Simulation summary

the AlAs₃Ga₂ (100) surface (#5) (film thickness 18.0 Å) was studied in HSE03, where its theoretical smallest valence-to-conduction band gap at the same k-point equals 1.409 eV.
Within r2SCAN, CrPd₆V₂ (#69) is found to have an average atomic basin volume of vanadium from Bader analysis of 10.4 Å³, an average atomic basin volume of chromium from Bader analysis of 10.9 Å³ and an average atomic basin volume of palladium from Bader analysis of 16.6 Å³.
Within HSE06 + SOC, AlIn₂Sb₃ (#119) is found to have an a-axis electrical conductivity per relaxation time σ/τ of the undoped material at 600 K of 0.0023 ×10¹⁸ per Ω m s, an a-axis electrical conductivity per relaxation time σ/τ of the undoped material at 900 K of 0.044 ×10¹⁸ per Ω m s, a conductivity-to-relaxation-time ratio (undoped, c direction, 600 K) of 0.0019 ×10¹⁸ per Ω m s and a conductivity-to-relaxation-time ratio (undoped, c direction, 900 K) of 0.036 ×10¹⁸ per Ω m s.
Ag₂BaF₂Se₂Sr (#99) was studied in r2SCAN (remark: signs depend on the cell's orientation), where its piezoelectric tensor component e15 equals -0.15 C/m2, its piezoelectric tensor component e31 equals -0.15 C/m2 and its piezoelectric tensor component e33 equals 0.02 C/m2.
Cs₂Mg₂SeTe₂ (#12) was studied in r²SCAN+rVV10, where its energy above the convex hull equals 18 meV/atom, its atomisation energy per atom equals 3.17 eV/atom, its crystallographic density Dx equals 4.13 g/cm3 and its ΔHf (incl. SOC) equals -1.325 eV/atom.
Within r2SCAN, the (20-3) surface of Mg2Pd4Ga3 (C2/m) (ending in Ga over Pd) is found to have a Ga surface-atom displacement along the outward normal, referenced to the slab center of -0.17 Å.
HgPb₃S₄ (#123) was studied in PET-MAD-S 1.6 (machine-learned potential), where its G_VRH equals 25.30 GPa, its VRH-averaged elastic modulus E equals 66.29 GPa, its elastic modulus C11 equals 87.19 GPa, its elastic modulus C12 equals 49.47 GPa, its elastic modulus C13 equals 34.84 GPa and its elastic modulus C33 equals 110.8 GPa.
C₈H₈OSe₂ (#2) was studied in HSE06+D3, where its maximum distance from C to its first-shell neighbors equals 1.507 Å.
When AgAlSe2 (I-42d) is measured, the band gap is 2.55 eV. Within HSE06, chalcopyrite silver aluminum diselenide is found to have a theoretical band gap Eg of 2.4 eV.
Fe₂NaO₃ (#11) was studied in r²SCAN+U, where its m*_DOS (electrons) equals 4.1 m₀, its conduction band effective density of states Nc at 300 K equals 2.1e+20 cm⁻³, its splitting between the lowest CB and the next like-spin CB equals 0.00 eV, its absolute energy difference between the majority- and minority-spin conduction band edges equals 1.76 eV, its hole mass equals 7.0 m₀ and its mdh* equals 5.3 m₀.
Within r2SCAN, the Fe₄Sn₁₂Sr₃Y (110) surface (#223) is found to have a WF of 3.6 eV.
Within r2SCAN, B₄Nb₂Ta (#71) is found to have a rigidity modulus of 217 GPa and a Young's modulus E of 522 GPa.
As₂BiS₃Sc₆ (#12) was studied in r2SCAN, where its mean imaginary part of the interband dielectric function from 800 to 2500 nm equals 12.
Mobile holes (h⁺) in Mg₂O₃Zn (#164) was studied in HSE06 + SOC, where its peak thermoelectric power factor per relaxation time at 300 K equals 16 ×10¹⁰ W/(m K² s), its peak thermoelectric power factor per relaxation time at 600 K equals 51 ×10¹⁰ W/(m K² s) and its peak thermoelectric power factor per relaxation time at 900 K equals 80 ×10¹⁰ W/(m K² s).
MoRhIr6 (P-6m2) was studied in r2SCAN, where its bulk modulus K equals 357 GPa.
Within HSE06, thallium zinc phosphate (TlZnPO₄) (#4) is found to have a theoretical minimum vertical gap between the valence and conduction bands of 5.21 eV, a theoretical Eg^SOC of 4.86 eV and a theoretical Eg^dir (with SOC) of 5.00 eV.
Measurements on unstrained BN (F-43m) find a volume of 5.91 Å³/atom (diffraction). Within non-SCC DFTB (tight binding), c-boron nitride (uniaxial [001] strain of +1.2%) is found to have a cell volume per atom of 6 Å3/atom.
RbNa2As (Pmmn) was studied in r²SCAN+rVV10, where its net magnetic moment μ equals 0.0 μ_B/atom.
largely disordered IrMg on amorphous HfO2 was studied in r²SCAN with HSE06 band edges (remark: a learned potential made the glass; doubtful), where its Schottky barrier height for holes equals 3.896 eV.
selenium monosulfide (SeS) (#19) was studied in r²SCAN+rVV10 and r²SCAN, where its maximum longitudinal piezoelectric coefficient e33* equals 0.02 C/m2, its largest longitudinal piezoelectric charge coefficient equals 1.3 pC/N, its max. shear d coefficient equals 4.4 pC/N, its magnitude of the hydrostatic piezoelectric strain constant equals 0.0 pC/N, its maximum longitudinal g coefficient equals 20.8 mV m/N and its largest squared electromechanical coupling coefficient for thickness vibration equals 0.0 %.
Ru₂SiZn (#225) was studied in r2SCAN, where its Ru 4d PDOS at EF (states/eV/Ru atom) equals 1.43, its Zn 3d PDOS at EF (states/eV/Zn atom) equals 0.062 and its Si 3p PDOS at EF (states/eV/Si atom) equals 0.14.
Ba₃CaS₄ (#65) was studied in r²SCAN+rVV10, where its average atomic basin volume of barium from Bader analysis equals 26.9 Å³, its average atomic basin volume of calcium from Bader analysis equals 15.0 Å³ and its average atomic basin volume of sulfur from Bader analysis equals 36.5 Å³.
Within BEEF-vdW, AlZr₂ (#139) is found to have a cell volume per atom of 21 Å3/atom.
Within r²SCAN with HSE06 band edges, a vacant Li site in lithium hydride (LiH) (#225) is found to have a (+/-) transition level above the valence band of 1.58 eV and a (+/-) transition level below the conduction band of 2.39 eV.
Within r2SCAN, AlCrMnNb (#216) is found to have a rigidity modulus of 108 GPa, a Young's modulus E of 269 GPa, a Poisson's ratio ν of 0.24, a crystallographic density Dx of 6.77 g/cm3, a bulk modulus of elasticity of 175 GPa and an AU of 0.09.
Within r²SCAN+U, Ba₂NiO₆Pu (#225) is found to have a 300 K effective density of valence-band states NV of 5.5e+19 cm⁻³, an energy offset ΔE to the next same-spin valence band of 1.01 eV and a ΔE to VB top of opposite spin of 1.37 eV.
Within r2SCAN, MoPt2-type Pt₂W is found to have a mean W on-site force constant of 197 N/m and a mean Pt on-site force constant of 224 N/m.
Ag₂Al₃NiSc₂Zr (#38) was studied in r2SCAN, where its imaginary part of the interband dielectric function at 0.5 eV equals 65, its imaginary part of the interband dielectric function at 0.75 eV equals 38, its imaginary part of the interband dielectric function at 1 eV equals 29, its imaginary part of the interband dielectric function at 1.25 eV equals 28, its imaginary part of the interband dielectric function at 1.5 eV equals 23 and its imaginary part of the interband dielectric function at 2 eV equals 16.
Within r²SCAN with HSE06 band edges, Sb on the Ge site in CuGeSe₇Y₃ (#173) (at the defect's most favorable μ limit) is found to have a formation energy with the Fermi level at midgap of 1.39 eV.
Within r2SCAN, Au₄BiSn₃Sr₂ (#115) is found to have a plasma frequency ωp of 4.32 eV, an RMS Fermi velocity of 7.07 ×10⁵ m/s, a ρ0 × λ of 19.7 ×10⁻¹⁶ Ω m², a plasma frequency along the direction where it is lowest of 3.58 eV, a max. plasma freq. of 4.64 eV and a ρ × λ (best axis) of 17.1 ×10⁻¹⁶ Ω m².
amorphous Ge22As14Se53Te11 was studied in r²SCAN+rVV10 (remark: a learned potential made the glass), where its dens. equals 4.424 g/cm3, its elastic modulus equals 16.571 GPa, its mean number of nearest neighbours equals 2.580, its average bond distance equals 2.435 Å and its formation energy per atom equals -0.119 eV/atom.
CsYCdTe3 (Cmcm) was studied in r²SCAN+rVV10, where its average atomic basin volume of cesium from Bader analysis equals 39.3 Å³, its average atomic basin volume of yttrium from Bader analysis equals 16.6 Å³, its average atomic basin volume of cadmium from Bader analysis equals 22.2 Å³ and its average atomic basin volume of tellurium from Bader analysis equals 47.9 Å³.